formula  symmetry  method  result  expt.
ErVO4  I41/amd  PBE0  modulus of elasticity in shear (isotropic) 57.4 GPa; tensile modulus (isotropic) 152 GPa; Poisson's ratio (polycrystalline average) 0.326; stiffness matrix element C11 263 GPa; stiffness matrix element C12 51.4 GPa; stiffness matrix element C13 92.5 GPa  C11 256.6 GPa (Brillouin scattering), C12 53 GPa (Brillouin scattering), C13 79 GPa (Brillouin scattering)
CuAs2O4  P42/mbc  optB88-vdW  modulus of elasticity in shear (isotropic) 12.9 GPa; tensile modulus (isotropic) 34.3 GPa; Poisson's ratio (polycrystalline average) 0.335; stiffness matrix element C11 35.3 GPa; stiffness matrix element C12 29.9 GPa; stiffness matrix element C13 18.6 GPa  -
AlB2-type MgB2  -  MS2  modulus of elasticity in shear (isotropic) 125 GPa; tensile modulus (isotropic) 295 GPa; Poisson's ratio (polycrystalline average) 0.183; stiffness matrix element C11 451 GPa; stiffness matrix element C12 60.5 GPa; stiffness matrix element C13 40.8 GPa  shear modulus 115.6 GPa (polycrystal, 295 K, resonant ultrasound spectroscopy), Young's modulus 385 GPa (single crystal, 60 mN load, inclusion grains in sintered sample, nanoindentation), Poisson's ratio 0.183 (ceramic, resonant ultrasound spectroscopy)
delta-MoN  P6_3mc  PBE+U  modulus of elasticity in shear (isotropic) 140 GPa; tensile modulus (isotropic) 345 GPa; Poisson's ratio (polycrystalline average) 0.228  shear modulus 190 GPa (ultrasonic sound velocities)
zinc blende HgSe  -  r²SCAN0  modulus of elasticity in shear (isotropic) 16.1 GPa; tensile modulus (isotropic) 44.1 GPa; Poisson's ratio (polycrystalline average) 0.367; stiffness matrix element C11 66.9 GPa; stiffness matrix element C12 49.5 GPa; stiffness matrix element C13 49.5 GPa  shear modulus 14.8 GPa (isotropic average of measured elastic constants), Poisson's ratio 0.361 (isotropic average of measured elastic constants), C11 62.2 GPa (ultrasonic wave velocities), C12 51.9 GPa
Mo  -  vdW-DF3-opt2  modulus of elasticity in shear (isotropic) 122 GPa; tensile modulus (isotropic) 319 GPa; Poisson's ratio (polycrystalline average) 0.305; stiffness matrix element C11 481 GPa; stiffness matrix element C12 169 GPa; stiffness matrix element C13 169 GPa  shear modulus 116 GPa (bcc), Young's modulus 320 GPa (fiber), Poisson's ratio 0.293 (bcc, 298 K), C11 460 GPa (bcc), C12 176 GPa (bcc, single crystal, 298 K)
rock-salt HfN  Fm-3m  r²SCANh  modulus of elasticity in shear (isotropic) 169 GPa; tensile modulus (isotropic) 425 GPa; Poisson's ratio (polycrystalline average) 0.256; stiffness matrix element C11 625 GPa; stiffness matrix element C12 123 GPa; stiffness matrix element C13 123 GPa  shear modulus 174 GPa (rock salt), Young's modulus 464 GPa (NaCl type), Poisson's ratio 0.25 (cubic), C11 679 GPa (rock salt), C12 119 GPa (295 K, neutron scattering)
B2 NiTi  -  r²SCAN0  modulus of elasticity in shear (isotropic) 100 GPa; tensile modulus (isotropic) 247 GPa; Poisson's ratio (polycrystalline average) 0.233; stiffness matrix element C11 245 GPa; stiffness matrix element C12 109 GPa; stiffness matrix element C13 109 GPa  Young's modulus 83 GPa (austenite, approximate value), Poisson's ratio 0.33 (austenite), C11 180 GPa (B2), C12 150 GPa (B2); NiTi (phase not stated): shear modulus 27 GPa (parent (austenite) phase)
CsCl-type CoTi  -  revPBE+D3  modulus of elasticity in shear (isotropic) 76.5 GPa; tensile modulus (isotropic) 201 GPa; Poisson's ratio (polycrystalline average) 0.317; stiffness matrix element C11 277 GPa; stiffness matrix element C12 136 GPa; stiffness matrix element C13 136 GPa  shear modulus 54 GPa, Young's modulus 143 GPa, C11 203 GPa (rectangular parallelepiped resonance), C12 129 GPa (rectangular parallelepiped resonance)
Na3Li(SO4)2·6H2O  R3c  optB88-vdW  modulus of elasticity in shear (isotropic) 16.7 GPa; tensile modulus (isotropic) 43.1 GPa; Poisson's ratio (polycrystalline average) 0.291; stiffness matrix element C11 58.3 GPa; stiffness matrix element C12 22.7 GPa; stiffness matrix element C13 21.8 GPa  -
smithsonite (ZnCO3)  R-3c  revPBE+D3  modulus of elasticity in shear (isotropic) 52.5 GPa; tensile modulus (isotropic) 138 GPa; Poisson's ratio (polycrystalline average) 0.314; stiffness matrix element C11 245 GPa; stiffness matrix element C12 113 GPa; stiffness matrix element C13 76.2 GPa  -
rock salt YbAs  -  OFR2  modulus of elasticity in shear (isotropic) 36.6 GPa; tensile modulus (isotropic) 92.7 GPa; Poisson's ratio (polycrystalline average) 0.267; stiffness matrix element C11 167 GPa; stiffness matrix element C12 15.8 GPa; stiffness matrix element C13 15.8 GPa  C11 250.5 GPa (NaCl structure, single crystal, Brillouin scattering), C12 147.8 GPa (NaCl structure, single crystal, Brillouin scattering)